## CuFeHf2O6 (Pca2_1)
r2SCAN+U results
cell volume per atom: 13.1 A^3/atom

## Fe5Hf6Mn (Immm)
r2SCAN meta-GGA results
cell volume per atom: 15.3 A^3/atom

## Ba2IrO6Zn (Fm-3m), at 12 GPa
DFT (PBEsol) results
remark: not the ground state
cell volume per atom: 12.1 A^3/atom

## ScNi4Zn (F-43m), +0.75% biaxial strain in the (001) plane
HISS results
cell volume per atom: 12.5 A^3/atom

## Re4Te3S5 (R3m)
r2SCAN+rVV10 results
cell volume per atom: 20.4 A^3/atom

## Ba2CaO8P2 (C2/m)
r2SCAN meta-GGA results
cell volume per atom: 17.1 A^3/atom

## CeH2I4Pu (P-6m2)
r2SCAN+rVV10 results
cell volume per atom: 28.4 A^3/atom

## F4LiY (I4_1/a)
rVV10 results
cell volume per atom: 12.2 A^3/atom
experiment: volume = 11.93 Å³/atom (diffraction)

## Br2ClSc (P1)
DFT-LDA results
cell volume per atom: 26.6 A^3/atom

## HfAl4C4 (P-3m1)
r2SCAN meta-GGA results
cell volume per atom: 11.7 A^3/atom

## Ag2BaBr4 (I-42d)
r2SCAN+rVV10 results
cell volume per atom: 30.6 A^3/atom

## B2Ru5SiTa2 (P4/mbm)
r2SCAN meta-GGA results
cell volume per atom: 12.5 A^3/atom

## hexagonal Laves phase Be2V
PET-OMAD-S (machine-learned potential) results
cell volume per atom: 9.5 A^3/atom

## SnGeTe2 (R3m)
r2SCAN+rVV10 results
cell volume per atom: 29.7 A^3/atom

## CuGeSc2 (P2_1/m)
r2SCAN meta-GGA results
cell volume per atom: 18.4 A^3/atom

## HfN6Ta2Zr (Amm2)
r2SCAN meta-GGA results
cell volume per atom: 11.1 A^3/atom

## N6Sr (Fddd)
DFT (PBEsol) results
cell volume per atom: 14.7 A^3/atom

## F4FeZn (Cmmm)
r2SCAN+U results
cell volume per atom: 11.9 A^3/atom

## CaMgO4Sn (Imma)
r2SCAN meta-GGA results
cell volume per atom: 13.1 A^3/atom

## β-Ag3O4V
MS1 results
cell volume per atom: 15.6 A^3/atom
experiment: Ag3O4V (C2/c): volume = 14.55 Å³/atom (153 K, diffraction)

## Al2La6Se14Si (P3)
r2SCAN+rVV10 results
cell volume per atom: 26.2 A^3/atom

## Sc6FeBi2 (P-62m)
r2SCAN meta-GGA results
cell volume per atom: 23.1 A^3/atom

## OSc3 (P6_3/mcm)
SevenNet-0 (machine-learned potential) results
cell volume per atom: 17.7 A^3/atom

## AgCuCdGeSe2S2 (C2)
HSE06 hybrid DFT results
cell volume per atom: 23.2 A^3/atom

## MgMn4O8 (Pm)
r2SCAN+U results
cell volume per atom: 10.5 A^3/atom

## Y2Co17H3 (R-3m)
r2SCAN meta-GGA results
cell volume per atom: 11.0 A^3/atom

## AgCdCuSe4Si (I-4)
HSE06 hybrid DFT results
cell volume per atom: 24.2 A^3/atom

## CdPb5Se3Te3 (P3m1)
DFT (PBEsol) results
cell volume per atom: 29.5 A^3/atom

## 2H-Se2W
PET-OMAD-S+D3(BJ) (machine-learned potential) results
cell volume per atom: 18.8 A^3/atom
experiment: volume = 20.26 Å³/atom (diffraction)

## AsNiP2Si (Cm)
r2SCAN meta-GGA results
cell volume per atom: 16.3 A^3/atom

## MgFeRh2C (P4/mmm)
r2SCAN meta-GGA results
cell volume per atom: 12.7 A^3/atom

## AlCu3Ni3Rh (R3m)
HSE06 hybrid DFT results
cell volume per atom: 11.8 A^3/atom